Simulation summary

HSE06 gives Sr4SbTe2Br (space group I4/mmm) a theoretical E_g^dir of 1.73 eV and a theoretical band gap with SOC of 1.56 eV.

HSE06 predicts that Hf on Ge's site next to a vacancy of Ge in α-quartz GeO2 (space group P3121) (remark: v_Ge can rearrange into a lower defect) has a pairing energy (Hf_Ge^× + Vac_Ge^× → (Hf_Ge-Vac_Ge)^×, isolated defects minus complex) of 2.01 eV and a pairing energy (Hf_Ge^× + Vac_Ge′ → (Hf_Ge-Vac_Ge)′, isolated defects minus complex) of 2.72 eV.

PBEsol predicts that Zr5Sb4 (space group P63/mcm) has a shear modulus μ of 57 GPa and a modulus of elasticity of 148 GPa.

PBEsol predicts that RuCuAl2 (space group Fm-3m) has a theoretical E_g of 0.0 eV.

r2SCAN0 gives CdSiO3 (space group P21/c) a lattice constant a of 6.939 Å, a length of lattice vector b of 7.239 Å, a lattice parameter c of 15.014 Å and an angle β between lattice vectors a and c of 94.85 degrees. Experiment gives CdSiO3 (P21/c) a = 6.946, b = 7.256, c = 15.07 Å (on the paper's own axes).

PBEsol predicts that Mn6CoNi3 (space group P4mm) (remark: doubtful) has a mean density of states in a window of roughly ±0.2 eV centred on E_F of 1.340 states/eV per atom, a spin polarisation of the electronic states near the Fermi level of 33.83 % and a largest local magnetic moment (spin contribution) of 1.404 μB.

r2SCAN+rVV10 predicts that Ca2AcPaSb4 (space group P2/m) has a mean Bader atomic volume of calcium of 15.5 Å³, a mean Bader atomic volume of actinium of 27.0 Å³, a mean Bader atomic volume of protactinium of 24.3 Å³ and a mean Bader atomic volume of antimony of 45.9 Å³.

r2SCAN predicts that K2Au (space group I4/mcm) has a formation energy per atom of -0.2 eV atom⁻¹.

r2SCAN+U predicts that PbNiOsO6 (space group P312) has a magnetization M of 0.2 μ_B/atom.

r2SCAN gives LaFe6Sn6 (space group P6/mmm) a magnetization M of 0.0 μ_B/atom.

r2SCAN+rVV10 with HSE06 band edges gives Sc on Ga's site in Sc3GaTe6 (space group Cmc21) (in the growth that favours it most) an E_f(q = 0, E_F = E_VBM) of 0.96 eV.

r2SCAN+U gives SrMnO4 (space group P21/c) an O rms displacement from equilibrium along a, ⟨u_a²⟩^(1/2), at 298 K of 0.123 Å, a u_rms(O) along b at 298 K of 0.128 Å and a root mean square atomic displacement (O, ∥ c, 298 K) of 0.124 Å.

r2SCAN gives ordered Ta0.5Nb1.5CAs (space group P3m1) a width of the energy range where the principal components of Re ε differ in sign of 0.00 eV and an absorptive part ε_2 of the interband dielectric function averaged from 800 to 2500 nm of 30.

r2SCAN+DMFT at 600 K with a fixed double counting gives Fe5CoGa2 (space group P-4m2) (double counting: fixed, bands: r2scan, kelvin: 600) a magnetic-ion contribution to the states at the poorer edge of the DMFT gap (0 if there is no gap or a wide band sets it) of 0.00 % and a site-averaged persistent magnetic moment μ_Fe in DMFT of 1.59 μB.

r2SCAN+U predicts that Cs4Pu3Si4O17 (space group P1) has an absolute difference between majority- and minority-spin VBM energies of 0.69 eV and an opposite-spin conduction band edge above the CBM of 0.71 eV.

r2SCAN+rVV10 gives the (100) surface of Hg2CdTeSe2 (space group Cmc21) (ending in HgSe over CdTe) a direction-averaged surface stress (tensile positive) of 0.0 N/m.